DFT results

r2SCAN meta-GGA predicts that Er2Mg [I4/mmm] has an ε″ (interband, 3 eV) of 9.4 and an ε″ (interband, 5 eV) of 4.7.
r2SCAN meta-GGA gives LaMg3In2 [C2/m] a lightness (L*) of 84, a CIELAB a* (+ red, − green) of -1, a CIE b* of 1 and a chroma (C*ab) of 1.
r2SCAN+rVV10 gives the Fm-3m ScB12(111)/P6_3/mmc V2GaC(0001) interface a W_sep of 8.30 J m⁻², a shortest interatomic distance across the interface of 2.28 Å and a V_CPD of 0.98 eV.
PET-OMat-S (machine-learned potential) gives NiAs-type NbS [P63/mmc] a bulk modulus B of 172 GPa.
PET-MAD-S 1.6 (machine-learned potential) gives NaSn2As2 [R-3m] (+0.75% uniaxial strain parallel to [1-100]) a mean atomic volume of 25.7 Å3/atom. When unstrained NaSn2As2 (R-3m) is measured, the volume is 25.55 Å³/atom (diffraction).
HSE06 + SOC predicts that Ca5As4 [Cmce] has a Seebeck coefficient Sa of the undoped material at 600 K of 563 uV/K, a Seebeck coefficient Sa of the undoped material at 900 K of 407 uV/K, an intrinsic Seebeck coefficient along the b axis at 600 K of -134 uV/K, an intrinsic Seebeck coefficient along the b axis at 900 K of -157 uV/K, an intrinsic Seebeck coefficient along the c axis at 600 K of -29 uV/K and an intrinsic Seebeck coefficient along the c axis at 900 K of -67 uV/K.
r2SCAN+rVV10 gives Ca3Te2S [P-3m1] an energy above hull (E_hull) of 46 meV/atom, an E_coh per atom of 4.52 eV atom⁻¹, a density of 3.93 g/cc and a formation energy with SOC of -2.061 eV atom⁻¹.
r2SCAN+U gives LiFeO2 [Pna21] (at 300 K) a cutoff frequency for 50% of the phonon heat transport in 100 nm grains of 98 1/cm and a cutoff frequency for 90% of the phonon heat transport in 100 nm grains of 205 1/cm.
r2SCAN meta-GGA predicts that CaPdCuGa [R3m] has an electric field gradient Vzz at Ga of 12.3 ×10²¹ V/m², a (Vxx − Vyy)/Vzz at the Ga site of 0.00, a modulus of the gallium nuclear quadrupole coupling e²Qq/h of 50.9 MHz and a max. NQR freq. (Ga) of 25.5 MHz.
r2SCAN meta-GGA predicts that Mg2AgAu [P4/mmm] (remark: metallic, and in good metals electrons carry most of the heat) has an electronic thermal conductivity κe at 300 K estimated using the Wiedemann-Franz law of 150 W/m-K, a ratio of bulk modulus to shear modulus of 2.50, a longitudinal acoustic velocity of 3.86 km s⁻¹, a transverse sound velocity of 1.97 km s⁻¹, a vm of 2.21 km s⁻¹, a Debye temperature θD of 252 K and a minimum lattice contribution to the thermal conductivity of 0.64 W/m-K.
r2SCAN meta-GGA gives Ho2Au2Sn [P42/mnm] an unscreened intraband plasma energy of 3.34 eV, a smallest principal value of unscreened ħω_p of 2.82 eV, a lowest volume plasmon energy Ep of 14.09 eV, an αs (opaque sample) of 37 %, a visible transmittance T_vis at a film thickness of 10 nm of 20 % and a hyperbolic bandwidth of 0.00 eV.
r2SCAN meta-GGA gives CaHfGe2O7 [C2] a refractive index for light polarized at θ = 30° from z and φ = 180° from x of 1.816, a refractive index for light polarized along the b axis of 1.832 and a refractive index for light polarized at θ = 60° from z and φ = 0° from x of 1.850.
r2SCAN with HSE06 band edges predicts that an As(Si) center in CsSi(P2O7)F [P2_1] (at the chemical potential limit most favorable to the defect) (remark: further charges may be stable) has a defect formation energy ΔHD,q (q = +1, EF = EV) of -2.28 eV, a defect formation energy ΔHD,q (q = 0, EF = EV) of 0.85 eV and a defect formation energy ΔHD,q (q = -1, EF = EV) of 4.31 eV.
r2SCAN + SOC predicts that BaCa2CdCl8 [P2/m] has a valence-band spin splitting Δv of 0.00 meV, a VB spin-splitting coefficient α of 0.00 eV Å, a conduction-electron spin splitting of 0.00 meV and a CB spin-splitting coefficient α of 0.00 eV Å.
MS1 predicts that In2GaBAs4 [I-42m] has an enthalpy of formation of -0.10 eV atom⁻¹.
r2SCAN meta-GGA gives K2Ni2CrSe4 [C2/m] a mean atomic volume of 22.2 Å3/atom.
PET-OMat-S (machine-learned potential) predicts that VIrGe [F-43m] has an enthalpy of formation of -0.44 eV atom⁻¹.
HSE06 hybrid DFT gives SrCa5Se6 [C2/m] a theoretical smallest direct gap of 3.690 eV.
r2SCAN shifted to the HSE06 gap gives Tl2Mg(SeO4)2·6H2O [P21/c] a direct absorption edge (α = 1 μm⁻¹) of 5.66 eV, a theoretical excess of the optical onset over the energy gap of 0.19 eV, a direct absorption edge (α = 10 μm⁻¹) of 5.84 eV, a coefficient of direct absorption for 589 nm light of 0.00 per μm and a η_max of an ideal 0.5 μm thick solar cell (direct transitions only) of 0.0 %.
vdW-DF-C09 gives aluminum monotelluride [Fm-3m] (-0.75% uniaxial strain parallel to [001]) (remark: without LO-TO splitting) a highest phonon wavenumber at q = 0 (without LO–TO splitting) of 154 1/cm.
PBE0 gives the Sn(In)-V(O) associate in IGZO [P2/m] (ordered arrangement of the alloy atoms) a (+3/+1) charge transition level above the VBM of 2.52 eV.
r2SCAN meta-GGA predicts that Zr2O [P-3m1] has an ε″ (interband, 0.5 eV) of 16, an ε″ (interband, 0.75 eV) of 22, an ε″ (interband, 1 eV) of 20, an ε″ (interband, 1.25 eV) of 20, an ε″ (interband, 1.5 eV) of 22 and an ε″ (interband, 2 eV) of 18.
r2SCAN meta-GGA predicts that Pt2Cu3Au3 [Immm] has a bulk modulus B of 179 GPa.
r2SCAN meta-GGA predicts that 3c-Fe7Se8 has a ratio of bulk modulus to shear modulus of 2.29, a longitudinal acoustic velocity of 4.14 km s⁻¹, a transverse sound velocity of 2.18 km s⁻¹, a vm of 2.43 km s⁻¹, a Debye temperature θD of 275 K and a minimum lattice contribution to the thermal conductivity of 0.68 W/m-K. Experimentally, Fe7Se8 (phase not stated) has a Debye temperature of 248 K.
r2SCAN + SOC predicts that holes in SrCaZnSbAs [Cmc21] (remark: The undoped crystal's own electrons and holes change the coefficient by 10 μV/K or more up to 10¹⁸ per cm³ at 900 K, and the second set's often at heavier doping and lower temperature too. Those values hang on the gap, and on giving electrons and holes the same relaxation time. r2SCAN usually makes a gap too narrow. HSE06 gives these bands a gap of 0.83 eV) has a largest ratio of power factor to scattering time at 300 K of 3.2 ×10¹⁰ W/(m K² s), a largest ratio of power factor to scattering time at 600 K of 10 ×10¹⁰ W/(m K² s) and a largest ratio of power factor to scattering time at 900 K of 19 ×10¹⁰ W/(m K² s).
HSE06 hybrid DFT predicts that AgPH2Se4 [P1] has a theoretical E_gap of 2.47 eV.
r2SCAN meta-GGA gives Ba2AgTeO6 [I4/m] a maximum integrated spin magnetization within an atomic sphere of 0.41 μB.
r2SCAN meta-GGA predicts that GaAl2N2P [P3m1] has an a of 3.353 Å, a c-axis length of 8.430 Å, a density of 3.696 g/cc, a mean nearest-neighbour distance of 1.989 Å and a minimum interatomic distance of 1.887 Å.
r2SCAN meta-GGA predicts that potassium bichromate [C2/c] has an average on-site force constant of K of 35 N/m, an average on-site force constant of Cr of 994 N/m and an average on-site force constant of O of 279 N/m.
PET-OMat-S (machine-learned potential) predicts that RhAl3 [P6_3/mmc] has a softest optical mode frequency at q = 0 (negative if unstable) of 80.36 1/cm.
r2SCAN meta-GGA predicts that CaPdPO6 [P312] ((0001) biaxial strain, ε = -3.6%) has an a of 4.702 Å, a c-axis length of 5.161 Å, a density of 4.595 g/cc, a mean nearest-neighbour distance of 1.785 Å, a shortest P–X distance (X in the first shell) of 1.685 Å and a largest P–ligand distance in the first coordination shell of 1.685 Å.
r2SCANh predicts that NbSbO4 [Pna2_1] has an ε_inf of 5.27, a lowest zone-centre optical mode frequency of 45 1/cm and a max. Gamma-point phonon frequency (incl. LO/TO splitting) of 927 1/cm.